As$_3$Rh$_6$ScSi (P$\bar{6}$m2)
functional: r2SCAN
K$_0$: 208 GPa

Pu$_2$Se$_6$Tl$_3$Y (C2/m)
functional: HSE06
calculated bandgap energy: 1.98 eV

Hf$_2$N (P$\bar{3}$m1)
functional: PBEsol
room-temperature resistivity: 43.4 micro-ohm cm

O$_3$OsRb$_2$ (P6$_3$/m)
functional: HSE06
largest absolute integrated magnetization in any Os atomic sphere: 0.73 μ_B
largest absolute integrated magnetization in any O atomic sphere: 0.18 μ_B

NaLaSn2O6 (R3), on the lattice of NaLaTi2O6
functional: PBEsol
lowest optical phonon frequency at Γ (imaginary shown as negative): -36.17 1/cm

PtSeTl (C2/m)
functional: r2SCAN+rVV10
D(E$_F$) with spin-orbit interaction: 0.17 per eV per atom

Co$_4$Ge$_3$Si$_6$Th$_7$ (P$\bar{6}$)
functional: r2SCAN
K$_0$: 119 GPa

monoclinic NiP2 (C2/c), holes
functional: r2SCAN + spin-orbit coupling
remark: The undoped crystal's own electrons and holes change the coefficient by 10 μV/K or more up to 10¹⁹ per cm³ at 600 K and up to 10²⁰ at 900 K, and the second set's often at heavier doping and lower temperature too. Those values, of which some even have their sign reversed, hang on the gap, and on giving electrons and holes the same relaxation time. r2SCAN usually makes a gap too narrow
maximum PF/τ at 300 K: 46 ×10¹⁰ W/(m K² s)
maximum PF/τ at 600 K: 81 ×10¹⁰ W/(m K² s)
maximum PF/τ at 900 K: 99 ×10¹⁰ W/(m K² s)

AlMo$_3$O$_{14}$Sr$_6$ (C2)
functional: r2SCAN+U and HSE06
elastic modulus c$_{44}$: 66.2 GPa
elastic modulus c$_{55}$: 101 GPa
elastic modulus c$_{66}$: 68.3 GPa
elastic modulus c$_{15}$: 3.2 GPa
elastic modulus c$_{25}$: -2.9 GPa
elastic modulus c$_{35}$: 10.6 GPa

Ca3Ag2Zn (P4/mmm), (110) surface, 10.2 Å film
functional: LDA
electron work function: 3.10 eV

cubic potassium chloride (100)/cubic rubidium hydride (100) interface, fit 2
functional: r2SCAN+rVV10 with HSE06 band edges
hole barrier from KCl into RbH: -2.46 eV
electron barrier from RbH into KCl: 0.234 eV

As$_4$Fe$_2$HfPd$_2$Zr$_2$ (Pm)
functional: r2SCAN
magnetic moment per atom: 0.38 μB per atom

Al$_5$InSb$_6$ (Pm)
functional: r2SCAN+rVV10
calculated maximum gap around the Fermi energy: 1.361 eV
calculated gap between the highest occupied and lowest unoccupied levels: 1.361 eV

Co$_2$SiV (Fm$\bar{3}$m)
functional: r2SCAN
remark: metallic, and in good metals electrons carry most of the heat
PBEsol Wiedemann-Franz electronic thermal conductivity κ$_{el}$ at 300 K: 11 W/m·K
B/G ratio: 2.20
longitudinal elastic wave velocity (v$_l$): 7.29 km/s
shear-wave speed c$_s$: 3.88 km/s
average sound speed v$_{avg}$: 4.33 km/s
T$_D$: 578 K
lower limit of lattice thermal conductivity: 1.7 W/m·K

F$_{12}$K$_6$Sn (R$\bar{3}$)
functional: r2SCAN
average Bader charge of K: 0.90 e
average Bader charge of Sn: 2.82 e
average Bader charge of F: -0.69 e

AlCr$_4$Te$_8$ (F$\bar{4}$3m)
functional: r2SCAN+rVV10
Cr atomic magnetic moment μ(Cr): 3.10 μ_B

AgCaCl$_5$K$_2$ (Cmc2$_1$)
functional: r2SCAN+rVV10
shortest Ag–Cl bond length: 2.47 Å
shortest Ca–Cl bond length: 2.71 Å
shortest K–Cl bond length: 3.06 Å

MgCdTe2 (P3m1), electrons
functional: HSE06 + spin-orbit coupling
Seebeck coefficient α for a doping density of 1e+18/cm³ at 300 K: -500 μV K⁻¹
Seebeck coefficient α for a doping density of 1e+19/cm³ at 300 K: -305 μV K⁻¹
Seebeck coefficient α for a doping density of 1e+20/cm³ at 300 K: -131 μV K⁻¹
Seebeck coefficient α for a doping density of 1e+21/cm³ at 300 K: -28 μV K⁻¹

Ca2Pd3Ge2 (C2/m)
functional: r2SCAN
hyperbolic bandwidth: 0.27 eV
avg. Im ε$_{inter}$ for λ from 800 to 2500 nm: 35

BaFeO$_4$ (Pnma)
functional: r2SCAN+U
E(VB) − E(VB−1) in the spin channel of the valence-band maximum: 0.00 eV

Bi$_2$OSr$_4$ (I4/mmm)
functional: r2SCAN
cell volume per atom: 31.7 Å³ per atom

Ag$_2$CsHfRbTe$_4$ (P2)
functional: r2SCAN+rVV10
Hf 5d orbital occupancy per atom: 3.0
Te 5s orbital occupancy per atom: 1.8
tellurium 5s band centre (filled states only, valence band top at zero): -10.69 eV
Te 5p orbital occupancy per atom: 4.7
tellurium 5p band centre (filled states only, valence band top at zero): -2.05 eV

Ag$_7$Ir (Fm$\bar{3}$m), +3% (001) biaxial strain
functional: PBEsol
lowest optical phonon frequency at Γ (imaginary shown as negative): 61.36 1/cm

tetragonal perovskite O$_3$SnSr, Sr monovacancy ($\mathrm{V_{Sr}}$)
functional: r2SCAN with HSE06 band edges
unpaired electron number in the q = -1 state: 1
unpaired electron number in the q = -2 state: 0.00

O$_3$Te (R$\bar{3}$m)
functional: HSE06
calculated minimum direct band gap: 2.46 eV
calculated band gap with SOC: 2.35 eV
measured: O3Te (VF3-type rhombohedral (phase I, beta-O3Te), R-3c): band gap 3.25 eV (powder)

CoRhTa$_4$ (F$\bar{4}$3m)
functional: SevenNet-l3i5 (machine-learned potential)
remark: not the ground state
E$_f$: 0.71 eV per atom

B$_2$GeMo$_5$ (I4/mcm)
functional: r2SCAN
B 2p orbital occupancy per atom: 2.4
boron 2p band centre (filled states only, Fermi level at zero): -4.43 eV

Ba$_2$HfS$_5$Zn (Cmc2$_1$), at T = 300 K
functional: r2SCAN+rVV10
median group velocity v$_g$ of the heat carriers in the most thermally resistive direction: 1.7 km/s
median τ of heat-carrying phonons along the direction of lowest κ: 27 ps

Ge$_5$Rh$_3$Y$_2$ (Ibam)
functional: r2SCAN
K$_0$: 136 GPa

Ag$_2$Te$_3$Ti (C2/m)
functional: r2SCAN
K$_0$: 37 GPa

InO$_6$Ra$_2$Ta (Fm$\bar{3}$m)
functional: r2SCAN
ΔE(VB1–VB2): 0.00 eV

GeIrTb (Pnma)
functional: r2SCAN
σ$_{abs}$/V for a small spherical nanoparticle in water at λ = 400–700 nm: 13 μm²/μm³
σ$_{abs}$/V for a small spherical nanoparticle in water at λ = 700–1350 nm: 5.6 μm²/μm³